Computed values

LiMnF4 (P21/c) by r²SCAN+U → vibrational entropy at 50 K 6.6 J/(mol K), vibrational entropy at 100 K 30.6 J/(mol K), vibrational entropy at 200 K 85.2 J/(mol K), vibrational entropy at 298 K 130.2 J/(mol K), vibrational entropy at 600 K 224.4 J/(mol K), vibrational entropy at 1000 K 298.2 J/(mol K)
tetragonal plutonium(V) fluoride (PuF5) (I4/m) by r²SCAN+rVV10 → vibrational entropy at 50 K 26.4 J/(mol K), vibrational entropy at 100 K 67.8 J/(mol K), vibrational entropy at 200 K 133.2 J/(mol K), vibrational entropy at 298 K 181.2 J/(mol K), vibrational entropy at 600 K 277.2 J/(mol K), vibrational entropy at 1000 K 351.0 J/(mol K)
tetragonal dimanganese arsenide (Mn2As) (P4/nmm) by DFT (r2SCAN) → vibrational entropy at 50 K 9.3 J/(mol K), vibrational entropy at 100 K 33.9 J/(mol K), vibrational entropy at 200 K 74.7 J/(mol K), vibrational entropy at 298 K 102.3 J/(mol K), vibrational entropy at 600 K 153.0 J/(mol K), vibrational entropy at 1000 K 191.1 J/(mol K)
monoclinic Tb2Te4O11 (C2/c) by DFT (r2SCAN) → vibrational entropy at 50 K 37 J/(mol K), vibrational entropy at 100 K 117 J/(mol K), vibrational entropy at 200 K 272 J/(mol K), vibrational entropy at 298 K 394 J/(mol K), vibrational entropy at 600 K 653 J/(mol K), vibrational entropy at 1000 K 860 J/(mol K)
tetragonal Ca2SiB2O7 (P-42_1m) by DFT (r2SCAN) → vibrational entropy at 50 K 4 J/(mol K), vibrational entropy at 100 K 24 J/(mol K), vibrational entropy at 200 K 86 J/(mol K), vibrational entropy at 298 K 150 J/(mol K), vibrational entropy at 600 K 306 J/(mol K), vibrational entropy at 1000 K 444 J/(mol K)
hexagonal FrAs4O6Cl (P6/mmm) by r²SCAN+rVV10 → vibrational entropy at 50 K 55 J/(mol K), vibrational entropy at 100 K 130 J/(mol K), vibrational entropy at 200 K 246 J/(mol K), vibrational entropy at 298 K 334 J/(mol K), vibrational entropy at 600 K 516 J/(mol K), vibrational entropy at 1000 K 662 J/(mol K)
monoclinic Ga4CaO7 (C2/c) by DFT (r2SCAN) → vibrational entropy at 50 K 16 J/(mol K), vibrational entropy at 100 K 61 J/(mol K), vibrational entropy at 200 K 156 J/(mol K), vibrational entropy at 298 K 236 J/(mol K), vibrational entropy at 600 K 412 J/(mol K), vibrational entropy at 1000 K 557 J/(mol K)
triclinic diantimony trisulfide (Sb2S3) (P-1) by r²SCAN+rVV10 → vibrational entropy at 50 K 33.0 J/(mol K), vibrational entropy at 100 K 74.5 J/(mol K), vibrational entropy at 200 K 138.0 J/(mol K), vibrational entropy at 298 K 182.0 J/(mol K), vibrational entropy at 600 K 265.5 J/(mol K), vibrational entropy at 1000 K 328.5 J/(mol K); vs lab value: Sb2S3 (Pnma): standard entropy 182 J/(mol K) (298.15 K, evaluated compilation)
monoclinic YScO4 (Cm) by DFT (r2SCAN) → vibrational entropy at 50 K 3.0 J/(mol K), vibrational entropy at 100 K 18.0 J/(mol K), vibrational entropy at 200 K 61.8 J/(mol K), vibrational entropy at 298 K 102.6 J/(mol K), vibrational entropy at 600 K 192.6 J/(mol K), vibrational entropy at 1000 K 265.2 J/(mol K)
tetragonal Cu2Bi2O2SeS (P4mm) by DFT (r2SCAN) → vibrational entropy at 50 K 48.8 J/(mol K), vibrational entropy at 100 K 118.4 J/(mol K), vibrational entropy at 200 K 221.6 J/(mol K), vibrational entropy at 298 K 292.0 J/(mol K), vibrational entropy at 600 K 425.6 J/(mol K), vibrational entropy at 1000 K 525.6 J/(mol K)
triclinic potassium biselenite (KHSeO3) (P-1) by DFT (r2SCAN) → vibrational entropy at 50 K 17.4 J/(mol K), vibrational entropy at 100 K 49.8 J/(mol K), vibrational entropy at 200 K 102.6 J/(mol K), vibrational entropy at 298 K 141.0 J/(mol K), vibrational entropy at 600 K 223.2 J/(mol K), vibrational entropy at 1000 K 291.0 J/(mol K)
tetragonal magnesium boronitride (Mg3BN3) (P4/mmm) by DFT (r2SCAN) → vibrational entropy at 50 K 2.1 J/(mol K), vibrational entropy at 100 K 16.1 J/(mol K), vibrational entropy at 200 K 60.9 J/(mol K), vibrational entropy at 298 K 104.3 J/(mol K), vibrational entropy at 600 K 201.6 J/(mol K), vibrational entropy at 1000 K 284.2 J/(mol K)
γ-germanium(II) selenide (GeSe) by r²SCAN+rVV10 → vibrational entropy at 50 K 10.2 J/(mol K), vibrational entropy at 100 K 29.2 J/(mol K), vibrational entropy at 200 K 57.8 J/(mol K), vibrational entropy at 298 K 76.4 J/(mol K), vibrational entropy at 600 K 110.6 J/(mol K), vibrational entropy at 1000 K 135.8 J/(mol K); vs lab value: GeSe (Pnma): standard entropy 78.2 J/(mol K) (298 K)
cubic Gd2SrO4 (Fd-3m) by DFT (r2SCAN) → vibrational entropy at 50 K 15.4 J/(mol K), vibrational entropy at 100 K 49.7 J/(mol K), vibrational entropy at 200 K 119.0 J/(mol K), vibrational entropy at 298 K 174.3 J/(mol K), vibrational entropy at 600 K 286.3 J/(mol K), vibrational entropy at 1000 K 373.1 J/(mol K)
tetragonal Ag4TeO5 (I4/m) by DFT (r2SCAN) → vibrational entropy at 50 K 47 J/(mol K), vibrational entropy at 100 K 117 J/(mol K), vibrational entropy at 200 K 226 J/(mol K), vibrational entropy at 298 K 305 J/(mol K), vibrational entropy at 600 K 463 J/(mol K), vibrational entropy at 1000 K 587 J/(mol K)
MgCd2Se2S (Cmc21) by r²SCAN+rVV10 → vibrational entropy at 50 K 38.4 J/(mol K), vibrational entropy at 100 K 89.4 J/(mol K), vibrational entropy at 200 K 168.6 J/(mol K), vibrational entropy at 298 K 222.6 J/(mol K), vibrational entropy at 600 K 323.4 J/(mol K), vibrational entropy at 1000 K 399.6 J/(mol K)